compound	symmetry	case	theory	remark	result	measured
SrYIn	Pnma, no. 62	-	r2SCAN	-	Sr-site Vzz 2.07 ×10²¹ V/m²; (Vxx − Vyy)/Vzz at the Sr site 0.90; magnitude of the Sr quadrupole coupling constant 15.2 MHz; highest Sr NQR frequency 2.36 MHz; Y-site Vzz 2.64 ×10²¹ V/m²; (Vxx − Vyy)/Vzz at the Y site 0.54	-
BaAl(BO3)F2	P-62c	N on O's site	r²SCAN with HSE06 band edges	-	no. of unpaired e⁻ (charge +3) 0.00; no. of unpaired e⁻ (charge +2) 1; no. of unpaired e⁻ (charge +1) 0.00; no. of unpaired e⁻ (charge 0) 1; no. of unpaired e⁻ (charge -1) 0.00	-
NiCu2Sn4	C2/m, no. 12	uniaxial strain ε = +2% along [001]	LDA	-	density of states within about 0.2 eV of the Fermi energy 0.371 states/eV per atom; E_strain 2.457 meV per atom; uniaxial stress (tension positive) 1.986 GPa	-
SrCaMgSbAs	Cmc21, no. 36	aluminum replacing magnesium	DD-RSH-CAM	-	transition level ε(+1/0) measured from the VBM 1.68 eV; transition level ε(+1/0) measured down from the CBM 0.02 eV	-
CsCaSbI6	P312	-	r²SCAN+rVV10	-	I-site Vzz 35.9 ×10²¹ V/m²; (Vxx − Vyy)/Vzz at the I site 0.38; magnitude of the I quadrupole coupling constant 597 MHz; highest I NQR frequency 174 MHz	-
Th3P4-type La3Te4	-	-	LAK	-	cell volume per atom 34.6 Å³/atom	volume = 31.79 Å³/atom (diffraction)
Pd2MnIn	P4/mmm, no. 123	-	r2SCAN	-	Pd-site Vzz 1.08 ×10²¹ V/m²; (Vxx − Vyy)/Vzz at the Pd site 0.08; magnitude of the Pd quadrupole coupling constant 17.2 MHz; highest Pd NQR frequency 5.14 MHz; Mn-site Vzz 0.51 ×10²¹ V/m²; (Vxx − Vyy)/Vzz at the Mn site 0.00	-
W2FeRh9	P4/mmm, no. 123	-	r²SCAN+SOC	-	local orbital moment on W for spin quantisation along the a axis -0.004 Bohr magnetons; orbital moment μL of W for b-axis magnetisation 0.000 Bohr magnetons	-
La3PdPt2Sn3	P-62m	-	r2SCAN	-	density of electronic states at εF 0.34 per eV per atom	-
In3GaAl2Sb5P	Cm, no. 8	-	HSE06	-	absorption edge at α = 10 μm⁻¹ 1.944 eV; optical reflectivity at a wavelength of 589 nm 38.91 %; index of refraction at 589 nm 4.194; imaginary refractive index (589 nm) 0.696; index of refraction at 193 nm 0.935; imaginary refractive index (193 nm) 2.445	-
CdHgZn2Te4	P-42m	-	MS2	doubtful: it includes the strain energy of another functional's geometry	E_f -0.33 eV atom⁻¹	-
Cs2PuS3	P21/m, no. 11	-	r²SCAN+rVV10	-	mh* (∥ b) 0.66 m_e; hole effective mass at 19° from [101] 5.5 m_e; hole effective mass at 4° from [10−1] 7.3 m_e	-